## thallium lutetium selenide TlLuSe2 in R-3m
r2SCAN+rVV10, harmonic results
vibrational entropy S_vib at 298 K (r2SCAN): 185.6 J/(mol K)
lowest cell-doubling phonon frequency (r2SCAN, negative if imaginary): 33 1/cm
r2SCAN wavenumber of the highest optical mode at Γ excluding the non-analytical term: 172 1/cm
r2SCAN phonon frequency averaged over all modes: 103 1/cm
r2SCAN-calculated energy of zero-point motion: 19.2 meV/atom
upper-to-lower edge frequency ratio of the lowest phonon band gap (r2SCAN, 1 if no gap): 1.08

## hexagonal Gd(OH)3
harmonic phonons (r2SCAN, with PBEsol's Born charges) results
vibrational entropy S_vib at 298 K (r2SCAN): 110.6 J/(mol K)
lowest cell-doubling phonon frequency (r2SCAN, negative if imaginary): 48 1/cm
r2SCAN wavenumber of the highest optical mode at Γ excluding the non-analytical term: 3796 1/cm
r2SCAN phonon frequency averaged over all modes: 869 1/cm
r2SCAN-calculated energy of zero-point motion: 161.7 meV/atom
largest imaginary phonon frequency (r2SCAN, given as negative, 0 if none): 0 1/cm
measured: standard entropy = 126.6 J/(mol K) (298.15 K, low-temperature calorimetry); Gd(OH)3 (P63/m): highest zone-centre phonon = 3615 cm⁻¹ (nanostructure, FTIR)

## elpasolite Cs2LiYCl6
r2SCAN+rVV10, harmonic results
vibrational entropy S_vib at 298 K (r2SCAN): 406 J/(mol K)
lowest cell-doubling phonon frequency (r2SCAN, negative if imaginary): 39 1/cm
r2SCAN wavenumber of the highest optical mode at Γ excluding the non-analytical term: 290 1/cm
r2SCAN phonon frequency averaged over all modes: 136 1/cm
r2SCAN-calculated energy of zero-point motion: 25.3 meV/atom
first phonon bandgap edge ratio f_upper/f_lower from vdW-corrected r2SCAN (1 when no gap exists): 1.05

## MgAgAs-type LuPtSb
r2SCAN, harmonic results
vibrational entropy S_vib at 298 K (r2SCAN): 121.5 J/(mol K)
lowest cell-doubling phonon frequency (r2SCAN, negative if imaginary): 65 1/cm
r2SCAN wavenumber of the highest optical mode at Γ excluding the non-analytical term: 147 1/cm
r2SCAN phonon frequency averaged over all modes: 119 1/cm
r2SCAN-calculated energy of zero-point motion: 22.1 meV/atom
largest imaginary phonon frequency (r2SCAN, given as negative, 0 if none): 0 1/cm

## niobium ruthenium antimonide NbRuSb in F-43m
r2SCAN+rVV10, harmonic results
vibrational entropy S_vib at 298 K (r2SCAN): 90.6 J/(mol K)
lowest cell-doubling phonon frequency (r2SCAN, negative if imaginary): 109 1/cm
r2SCAN wavenumber of the highest optical mode at Γ excluding the non-analytical term: 233 1/cm
r2SCAN phonon frequency averaged over all modes: 185 1/cm
r2SCAN-calculated energy of zero-point motion: 34.3 meV/atom
upper-to-lower edge frequency ratio of the lowest phonon band gap (r2SCAN, 1 if no gap): 1

## hexagonal LiZnSb in P6_3mc
r2SCAN, harmonic results
vibrational entropy S_vib at 298 K (r2SCAN): 109.2 J/(mol K)
lowest cell-doubling phonon frequency (r2SCAN, negative if imaginary): 23 1/cm
r2SCAN wavenumber of the highest optical mode at Γ excluding the non-analytical term: 262 1/cm
r2SCAN phonon frequency averaged over all modes: 152 1/cm
r2SCAN-calculated energy of zero-point motion: 28.2 meV/atom
largest imaginary phonon frequency (r2SCAN, given as negative, 0 if none): 0 1/cm

## EuBN in Cmcm
r2SCAN, harmonic results
vibrational entropy S_vib at 298 K (r2SCAN): 63.0 J/(mol K)
lowest cell-doubling phonon frequency (r2SCAN, negative if imaginary): 39 1/cm
r2SCAN wavenumber of the highest optical mode at Γ excluding the non-analytical term: 1126 1/cm
r2SCAN phonon frequency averaged over all modes: 379 1/cm
r2SCAN-calculated energy of zero-point motion: 70.5 meV/atom
largest imaginary phonon frequency (r2SCAN, given as negative, 0 if none): 0 1/cm

## BaAlGeH in P3m1
r2SCAN, harmonic results
vibrational entropy S_vib at 298 K (r2SCAN): 108.0 J/(mol K)
lowest cell-doubling phonon frequency (r2SCAN, negative if imaginary): 70 1/cm
r2SCAN wavenumber of the highest optical mode at Γ excluding the non-analytical term: 1320 1/cm
r2SCAN phonon frequency averaged over all modes: 380 1/cm
r2SCAN-calculated energy of zero-point motion: 70.8 meV/atom
largest imaginary phonon frequency (r2SCAN, given as negative, 0 if none): 0 1/cm
measured: highest zone-centre phonon = 1250 cm⁻¹ (powder, infrared and inelastic neutron scattering)

## ytterbium nickel hydride YbNiH3 in Pm-3m
r2SCAN, harmonic results
vibrational entropy S_vib at 298 K (r2SCAN): 85.0 J/(mol K)
lowest cell-doubling phonon frequency (r2SCAN, negative if imaginary): 73 1/cm
r2SCAN wavenumber of the highest optical mode at Γ excluding the non-analytical term: 1180 1/cm
r2SCAN phonon frequency averaged over all modes: 607 1/cm
r2SCAN-calculated energy of zero-point motion: 113.0 meV/atom
largest imaginary phonon frequency (r2SCAN, given as negative, 0 if none): 0 1/cm

## neodymium telluride Nd3Te4 in I-43d
r2SCAN+rVV10, harmonic results
vibrational entropy S_vib at 298 K (r2SCAN): 331.8 J/(mol K)
lowest cell-doubling phonon frequency (r2SCAN, negative if imaginary): 34 1/cm
r2SCAN wavenumber of the highest optical mode at Γ excluding the non-analytical term: 134 1/cm
r2SCAN phonon frequency averaged over all modes: 92 1/cm
r2SCAN-calculated energy of zero-point motion: 17.1 meV/atom
upper-to-lower edge frequency ratio of the lowest phonon band gap (r2SCAN, 1 if no gap): 1.15

## orthorhombic CaCl2 in Pnnm
r2SCAN, harmonic results
vibrational entropy S_vib at 298 K (r2SCAN): 108.9 J/(mol K)
lowest cell-doubling phonon frequency (r2SCAN, negative if imaginary): 44 1/cm
r2SCAN wavenumber of the highest optical mode at Γ excluding the non-analytical term: 250 1/cm
r2SCAN phonon frequency averaged over all modes: 156 1/cm
r2SCAN-calculated energy of zero-point motion: 29.0 meV/atom
largest imaginary phonon frequency (r2SCAN, given as negative, 0 if none): 0 1/cm
measured: standard entropy = 25 cal/(mol K) (298 K)

## Ca2(HF)2(AsF6)(HF2)2F in P4322
r2SCAN, harmonic results
vibrational entropy S_vib at 298 K (r2SCAN): 408 J/(mol K)
lowest cell-doubling phonon frequency (r2SCAN, negative if imaginary): 23 1/cm
r2SCAN wavenumber of the highest optical mode at Γ excluding the non-analytical term: 3036 1/cm
r2SCAN phonon frequency averaged over all modes: 519 1/cm
r2SCAN-calculated energy of zero-point motion: 96.5 meV/atom
largest imaginary phonon frequency (r2SCAN, given as negative, 0 if none): 0 1/cm